Calculated properties

[r2SCAN+U+rVV10] Ga2VCl8 (C2/c, No. 15): largest spin moment within a sphere = 2.49 μB
[r2SCAN] VCuSn4 (P4/mcc): largest spin moment within a sphere = 1.72 μB
[r2SCAN] Cr6GaSi (Pm-3, No. 200): largest spin moment within a sphere = 1.89 μB
[r2SCAN] α-rhenium(IV) oxide: largest spin moment within a sphere = 0.70 μB, best other order less best altermagnet = -36 meV per magnetic atom
[r2SCAN+U] LiCo2O4 (C2/c): largest spin moment within a sphere = 1.02 μB, best other order less best altermagnet = -2.8 meV per magnetic atom
[r2SCAN] Ba2LaAg (P4mm): largest spin moment within a sphere = 0.26 μB
[r2SCAN] Mg6RuO8 (Fm-3m, No. 225): largest spin moment within a sphere = 1.15 μB
[r2SCAN+U] CuZrTiO5 (P212121, No. 19): largest spin moment within a sphere = 0.68 μB, mean spin splitting in the top 1 eV of filled states = 0.013 eV, mean spin splitting in the bottom 1 eV of empty states = 0.006 eV, best other order less best altermagnet = 0.0 meV per magnetic atom
[r2SCAN] Ce2PuS6 (Immm, No. 71): largest spin moment within a sphere = 4.10 μB
[r2SCAN+U] CaMoSbO6 (C2/c): largest spin moment within a sphere = 0.53 μB
[r2SCAN+U] orthorhombic sodium manganese(III) oxide: largest spin moment within a sphere = 3.31 μB [measured: NaMnO2 (C2/m): ordered moment 2.92 μB (for Mn)]
[r2SCAN] Na2GdYO4 (I-4m2, No. 119): largest spin moment within a sphere = 6.86 μB